First ionization energy
- Cm: 5.99 eV
- Bk: 6.20 eV
- Cf: 6.28 eV
- Es: 6.37 eV